DFT results

| Formula | Space group | System | observed | Method | Result |
|---|---|---|---|---|---|
| Mn7GaN2 | P4/mmm, #123 | - | - | PBEsol+DMFT at 600 K with a fixed double counting, paramagnetic | DMFT gap in the paramagnetic phase 0.0 eV; largest unscreened (instantaneous) local moment along one axis within DMFT 4.01 μ_B; largest PM-state long-lived site magnetic moment along one axis calculated with DMFT 3.91 μ_B |
| CoNi3Al4 | Im-3m, #229 | double counting: fixed, bands: r2scan, kelvin: 600 | - | r2SCAN+DMFT at 600 K with a fixed double counting, paramagnetic | DMFT gap in the paramagnetic phase 0.0 eV; m*/m_band (DMFT) 1.41; electronic specific heat coefficient γ per formula unit from dynamical mean-field theory 14.5 mJ/(mol K²); largest PM-state long-lived site magnetic moment along one axis calculated with DMFT 0.35 μ_B; largest unscreened (instantaneous) local moment along one axis within DMFT 1.31 μ_B |
| YFe3Al9 | C2/m, #12 | - | - | PBEsol+DMFT at 600 K with a fixed double counting, paramagnetic | DMFT gap in the paramagnetic phase 0.0 eV; m*/m_band (DMFT) 2.32; electronic specific heat coefficient γ per formula unit from dynamical mean-field theory 84.1 mJ/(mol K²); largest unscreened (instantaneous) local moment along one axis within DMFT 1.92 μ_B; largest PM-state long-lived site magnetic moment along one axis calculated with DMFT 1.00 μ_B |
| TiCr2GaC2 | P63/mmc | double counting: fixed, bands: pbesol, kelvin: 600 | - | PBEsol+DMFT at 600 K with a fixed double counting, paramagnetic | DMFT gap in the paramagnetic phase 0.0 eV; m*/m_band (DMFT) 2.09; electronic specific heat coefficient γ per formula unit from dynamical mean-field theory 28.1 mJ/(mol K²); local magnetic moment at long times in dynamical mean-field theory 1.00 μ_B; instantaneous local moment (DFT+DMFT) 2.17 μ_B |
| shandite-type Ni3Sn2S2 | - | - | band gap 0 eV (metallic, no gap) | PBEsol+DMFT at 600 K with a fixed double counting, paramagnetic | DMFT gap in the paramagnetic phase 0.0 eV; m*/m_band (DMFT) 1.30; electronic specific heat coefficient γ per formula unit from dynamical mean-field theory 8.3 mJ/(mol K²); largest unscreened (instantaneous) local moment along one axis within DMFT 0.98 μ_B; largest PM-state long-lived site magnetic moment along one axis calculated with DMFT 0.10 μ_B |
| Co9B | Cmcm | double counting: fixed, bands: pbesol, kelvin: 600 | - | PBEsol+DMFT at 600 K with a fixed double counting, paramagnetic | DMFT gap in the paramagnetic phase 0.0 eV; m*/m_band (DMFT) 3.60; electronic specific heat coefficient γ per formula unit from dynamical mean-field theory 415.5 mJ/(mol K²); largest PM-state long-lived site magnetic moment along one axis calculated with DMFT 1.24 μ_B; largest unscreened (instantaneous) local moment along one axis within DMFT 1.74 μ_B |
| Lu2Co15Ru2 | R-3m, #166 | double counting: fixed, kelvin: 600 | - | PBEsol+DMFT at 600 K with a fixed double counting, paramagnetic | DMFT gap in the paramagnetic phase 0.0 eV; m*/m_band (DMFT) 2.00; electronic specific heat coefficient γ per formula unit from dynamical mean-field theory 231.5 mJ/(mol K²); largest PM-state long-lived site magnetic moment along one axis calculated with DMFT 0.70 μ_B; largest unscreened (instantaneous) local moment along one axis within DMFT 1.60 μ_B |
| CoZn | C222_1, #20 | - | - | r2SCAN+DMFT at 600 K with a fixed double counting, paramagnetic | DMFT gap in the paramagnetic phase 0.0 eV; largest unscreened (instantaneous) local moment along one axis within DMFT 1.47 μ_B; largest PM-state long-lived site magnetic moment along one axis calculated with DMFT 0.60 μ_B |
| TiNb3PS5 | P2_1, #4 | double counting: fixed, bands: pbesol, kelvin: 600 | - | PBEsol+DMFT at 600 K with a fixed double counting, paramagnetic | DMFT gap in the paramagnetic phase 0.0 eV; m*/m_band (DMFT) 1.29; electronic specific heat coefficient γ per formula unit from dynamical mean-field theory 6.9 mJ/(mol K²); largest PM-state long-lived site magnetic moment along one axis calculated with DMFT 0.32 μ_B; largest unscreened (instantaneous) local moment along one axis within DMFT 1.68 μ_B |
| Co8Sn | I4/mmm, #139 | double counting: fixed, bands: r2scan, kelvin: 600 | - | r2SCAN+DMFT at 600 K with a fixed double counting, paramagnetic | DMFT gap in the paramagnetic phase 0.0 eV; largest PM-state long-lived site magnetic moment along one axis calculated with DMFT 0.55 μ_B; largest unscreened (instantaneous) local moment along one axis within DMFT 1.51 μ_B |
| ZrFe4As2 | P4_2/mnm, #136 | - | - | PBEsol+DMFT at 600 K with a fixed double counting, paramagnetic | DMFT gap in the paramagnetic phase 0.0 eV; m*/m_band (DMFT) 2.80; electronic specific heat coefficient γ per formula unit from dynamical mean-field theory 111.8 mJ/(mol K²); largest unscreened (instantaneous) local moment along one axis within DMFT 2.12 μ_B; largest PM-state long-lived site magnetic moment along one axis calculated with DMFT 1.30 μ_B |
| HfTi2C3 | Immm | - | - | PBEsol+DMFT at 600 K with a fixed double counting, paramagnetic | DMFT gap in the paramagnetic phase 0.0 eV; m*/m_band (DMFT) 1.03; electronic specific heat coefficient γ per formula unit from dynamical mean-field theory 2.2 mJ/(mol K²); instantaneous local moment (DFT+DMFT) 1.48 μ_B; local magnetic moment at long times in dynamical mean-field theory 0.03 μ_B |
| Co6NiPd | Fm-3m, #225 | double counting: fixed, bands: r2scan, kelvin: 600 | - | r2SCAN+DMFT at 600 K with a fixed double counting, paramagnetic | DMFT gap in the paramagnetic phase 0.0 eV; largest PM-state long-lived site magnetic moment along one axis calculated with DMFT 0.83 μ_B; largest unscreened (instantaneous) local moment along one axis within DMFT 1.62 μ_B |
| MnFeAl10 | P312, #149 | double counting: fixed, bands: pbesol, kelvin: 600 | - | PBEsol+DMFT at 600 K with a fixed double counting, paramagnetic | DMFT gap in the paramagnetic phase 0.0 eV; m*/m_band (DMFT) 1.73; electronic specific heat coefficient γ per formula unit from dynamical mean-field theory 32.8 mJ/(mol K²); local magnetic moment at long times in dynamical mean-field theory 1.23 μ_B; instantaneous local moment (DFT+DMFT) 2.35 μ_B |